| compound | symmetry | case | theory | result | expt. |
|---|---|---|---|---|---|
| NiGa2Te4 | P1 | - | hybrid DFT (HSE06) | calculated minimum direct energy gap 1.08 eV | - |
| monoclinic NaGeS2 | P2/m | - | hybrid DFT (HSE06) | calculated minimum direct energy gap 2.05 eV; calculated band gap including spin-orbit coupling 2.05 eV; density 2.71 g/cc; E_hull (compound itself excluded from the hull) 17 meV atom⁻¹ | - |
| trigonal RbZr2N3 | P-3m1 | - | hybrid DFT (HSE06) | calculated minimum direct energy gap 3.16 eV; density 5.83 g/cc; E_hull (compound itself excluded from the hull) -39 meV atom⁻¹ | - |
| monoclinic K2HgSnO4 | C2 | - | hybrid DFT (HSE06) | calculated minimum direct energy gap 3.31 eV; calculated band gap including spin-orbit coupling 2.69 eV; calculated min. direct gap (incl. SOC) 3.32 eV | - |
| monoclinic C6H10N4O6 | C2/c | - | hybrid DFT (HSE06) | calculated minimum direct energy gap 5.17 eV; calculated band gap including spin-orbit coupling 5.11 eV | - |
| monoclinic Ca2FeSbO6 | P21/m | - | hybrid DFT (HSE06) | calculated minimum direct energy gap 3.67 eV; calculated band gap including spin-orbit coupling 3.66 eV | - |
| gudmundite (FeSbS) | - | - | hybrid DFT (HSE06) | calculated minimum direct energy gap 1.67 eV; calculated band gap including spin-orbit coupling 1.29 eV | - |
| trigonal PbAs2O6 | P-31m | - | hybrid DFT (HSE06) | calculated minimum direct energy gap 4.22 eV | - |
| monoclinic LiBH4·H2O | P21/c | - | hybrid DFT (HSE06) | calculated minimum direct energy gap 8.03 eV; calculated band gap including spin-orbit coupling 7.96 eV | - |
| tetragonal MgGaAlTe4 | I-4 | - | hybrid DFT (HSE06) | calculated minimum direct energy gap 2.49 eV; calculated band gap including spin-orbit coupling 1.95 eV | - |
| monoclinic K3La2AcSe6 | C2/m | - | hybrid DFT (HSE06) | calculated minimum direct energy gap 3.29 eV; calculated band gap including spin-orbit coupling 2.93 eV; calculated min. direct gap (incl. SOC) 3.23 eV | - |
| monoclinic AgPdF4 | P21/c | - | hybrid DFT (HSE06) | calculated minimum direct energy gap 1.29 eV | - |
| MgSiO3 | Pbcn | - | GW (G₀W₀@r²SCAN) | calculated minimum direct energy gap 8.31 eV; Z factor at the valence band edge 0.81; quasiparticle renormalization factor Z at the CBM 0.87 | MgSiO3 (enstatite, Pbca): band gap 8.8 eV (300 K, normal-incidence specular reflectance) |
| tetragonal Sr3Cu2Sc2O5S2 | I4/mmm | r2SCAN-optimized structure | r²SCANh | calculated minimum direct energy gap 3.02 eV | band gap 3.3 eV (polycrystal, 295 K, diffuse reflectance) |
| Magnéli phase V5O9 | - | - | PBE0 | calculated minimum direct energy gap 2.35 eV; density 4.67 g/cc; E_hull (compound itself excluded from the hull) 7 meV atom⁻¹ | band gap 0.2 eV |
| monoclinic Na2CuF6 | P21/c | - | hybrid DFT (HSE06) | calculated minimum direct energy gap 2.22 eV | - |